DFT results

We ran r²SCAN+rVV10 on rock-salt ScAs in Fm-3m and found that its computed bandgap is 0.0 eV. In the lab, it shows a band gap of 0 eV (metallic, no gap).
We ran LDA on InB₄As₅ in Imm2 and found that its computed bandgap is 0.0 eV.
When Cd5S2Se3 in R3m is calculated with HSE06, the computed bandgap is 1.5 eV.
When silver gallium sulfide (AgGaS₂) in Cc (with the lattice vectors of AuGaS₂) is calculated with r2SCAN (remark: doubtful: two programs disagree under PBEsol), the computed bandgap is 1.6 eV. In the lab, unstrained AgGaS2 (I-42d) shows a band gap of 2.7 eV (300 K, thermal gap).
When Al₅Ga₂As₂Sb₅ in R3m is calculated with revTPSS, the computed bandgap is 0.5 eV.
We ran r²SCAN+U on thallium strontium plutonium oxide (Tl₂SrPu₃O₁₂) in P1̄ and found that its computed bandgap is 1.5 eV.
When AuSnTe in Pca21 is calculated with HSE06, the computed bandgap is 0.0 eV.
We ran r²SCAN+SOC on francium cadmium hydride (Fr₂CdH₄) in I4/mmm and found that its computed bandgap is 1.9 eV.
We ran PBEsol on hafnium tantalum vanadium germanide (HfTaV₂Ge₂) in P4mm and found that its computed bandgap is 0.0 eV.
When lanthanum gold zinc silicide (La₃Au₂Zn₂Si₄) in Immm is calculated with r2SCAN, the computed bandgap is 0.0 eV.
We ran HSE06 on Ta₂SiC in Imm2 (with the lattice vectors of W₂SiC) and found that its computed bandgap is 0.0 eV.
We ran HSE06 on ReRb₂O₂F₄ in Cmc2₁ and found that its computed bandgap is 2.4 eV.
We ran r2SCAN on tetragonal TiCaO₃ perovskite (-0.75% [001] uniaxial strain) and found that its computed bandgap is 2.7 eV. In the lab, unstrained TiCaO3 (Pnma) shows a band gap of 3.4 eV (ceramic, approximate).
When MoPd₂ intermetallic in R3̄m is calculated with LDA, the computed bandgap is 0.0 eV.
When RhNi₃ intermetallic in I4/mmm is calculated with r2SCAN, the computed bandgap is 0.0 eV.
When a (100)-oriented Pd₂AsTe surface in P2₁/c (8.1 Å thick) is calculated with HSE12s, the computed bandgap is 0.0 eV.
When Na2TiF6 in P-31m is calculated with DD-r²SCANH, the computed bandgap is 10.7 eV.
We ran HSE06 on lithium copper iron oxide (LiCuFeO₄) in Imma and found that its computed bandgap is 2.4 eV.
We ran r²SCAN+U on actinium manganese chromium oxide (AcMn₃Cr₄O₁₂) in Im3̄ and found that its computed bandgap is 1.9 eV.
When terbium silver telluride (TbAgTe₂) in P4̄2₁m is calculated with r²SCAN+rVV10 (remark: 4f levels left out), the computed bandgap is 1.1 eV.
We ran r2SCAN on Ba₂Sn intermetallic in Pnma and found that its computed bandgap is 0.2 eV.
We ran PBEsol on ordered Zr₀.₅Ti₀.₅N in C2/m (-3% [100] uniaxial strain) and found that its computed bandgap is 0.0 eV.
We ran HSEsol on stolzite (WPbO₄) and found that its computed bandgap is 4.4 eV. Measurements on it find an optical gap of 4.2 eV (room-temperature reflectance maximum).
We ran HSE06 on silver magnesium indium selenide (AgMg₂InSe₄) in I4̄2m and found that its computed bandgap is 2.2 eV.